Simulation summary

Crystal & Symmetry & Case & Functional & Remark & Result & experiment \\
\hline
tetragonal Nb$_4$CN$_2$ & I4/mmm & - & LDA & - & D(E) averaged from about 0.2 eV below to about 0.2 eV above E$_F$ 0.471 states/eV per atom & - \\
trigonal Ti$_2$VCN$_2$ & P3m1 & - & PBEsol & without LO-TO splitting & highest phonon wavenumber at q = 0 (without LO–TO splitting) 680 cm-1 & - \\
orthorhombic C$_3$O$_2$ & Cmc2$_1$ & - & r2SCAN+rVV10 & - & volumetric mass density 2.17 g/cc; energy relative to competing phases 263 meV atom⁻¹; atomisation energy per atom 6.33 eV/atom & - \\
tetragonal CsGaCl$_4$ & I4$_1$/a & - & r2SCAN+rVV10 & - & volume per atom 33 Å³ per atom & CsGaCl4 (Pnma): volume = 32.73 Å³/atom (diffraction) \\
monoclinic CuMnSbO$_6$ & C2/m & - & r2SCAN & - & maximum local moment m$_{max}$ 2.43 μ_B; saturation magnetisation μ_0M_s 0.00 T; E(lowest non-FM order) − E(FM) -48 meV per magnetic atom & - \\
tetragonal AlBa$_2$NbO$_6$ & P4/mmm & - & PBEsol & - & calculated energy band gap 0.4 eV & - \\
orthorhombic ReO$_2$F & Imma & - & vdW-DF-cx & - & magnetic moment per atom 0.0 μB per atom & - \\
LiSnAsTe & Pmn21 & - & PBEsol & - & magnetic moment per atom 0.0 μB per atom & - \\
FePd & Fd-3m & - & r2SCAN & - & volumetric mass density 9.75 g/cc; energy relative to competing phases 92 meV atom⁻¹; atomisation energy per atom 4.41 eV/atom; density of states at the Fermi level 0.77 per eV per atom & - \\
trigonal CaCd$_2$Sb$_2$ & P$\bar{3}$m1 & - & r2SCAN+rVV10 & - & maximum eigenvalue of the hole effective-mass tensor 0.47 mₑ; vertical energy spacing from the valence band edge to the next band below 0.00 eV; closest approach in energy of the next band to the lowest conduction band in the vicinity of the CBM 0.60 eV; minimum energy spacing between the highest and second-highest valence bands near the band edge 0.00 eV; mean effective mass m* of the heavier charge carrier 0.29 mₑ; contrast between the preferred directions of electrons and holes 5.2 & - \\
MoSeTe & - & sheet, +0.75% uniaxial strain in its plane, at right angles to a shortest lattice vector & PBEsol & - & calculated energy band gap 1.3 eV & - \\
HfZr3CN3 & Amm2 & -3.6% uniaxial strain along [001], other dimensions held & r2SCAN & - & calculated energy band gap 0.0 eV & - \\